Mn5Si3-type Zr5Si3 (P6_3/mcm); DFT (r2SCAN); mean atomic volume 19.3 Å3/atom; vs measured: volume 18.71 Å³/atom (diffraction)
Sc6GeAs2S3 (C2/m); DFT (r2SCAN); second-order elastic constant C44 85.1 GPa; second-order elastic constant C55 56.5 GPa; second-order elastic constant C66 55.5 GPa; second-order elastic constant C15 13.9 GPa; second-order elastic constant C25 -7.0 GPa; second-order elastic constant C35 -6.1 GPa
Ge–Sb–Te glass (37 at.% Ge, 22 at.% Sb and 41 at.% Te); r2SCAN with HSE06's shift (remark: a learned potential made the glass); index of refraction at 1550 nm 5.180
Cu2MgSiTe3S (Cm); r2SCAN+SOC (remark: The undoped crystal's own electrons and holes change the coefficient by 10 μV/K or more up to 10¹⁸ per cm³ at 900 K, and the second set's often at heavier doping and lower temperature too. Those values hang on the gap, and on giving electrons and holes the same relaxation time. r2SCAN usually makes a gap too narrow. HSE06 gives these bands a gap of 1.62 eV); intrinsic electrical conductivity divided by the relaxation time at 600 K 8e-05 ×10¹⁸ per Ω m s; intrinsic electrical conductivity divided by the relaxation time at 900 K 0.0064 ×10¹⁸ per Ω m s
SrCa3Cl8 (Pm-3m); mBEEF; ΔEf -2.71 eV atom⁻¹
RaNiS2 (Cmcm); a photodiode's simulation (drift-diffusion, with HSE06's gap and AMSET on r2SCAN+U's bands); photodiode f_3dB 5.96 GHz; bandwidth-efficiency product 5.93 GHz; saturation current density J_sat 1388.2 A/cm²
Rb2LiCoF6 (Immm); r2SCAN+U; separation of the two highest valence bands in the VBM spin channel 0.00 eV
Sc5Mg2Rh2Ga (P4/mbm); DFT (r2SCAN); average QTAIM charge of Sc 1.37 e; average QTAIM charge of Mg 0.58 e; average QTAIM charge of Rh -2.93 e; average QTAIM charge of Ga -2.15 e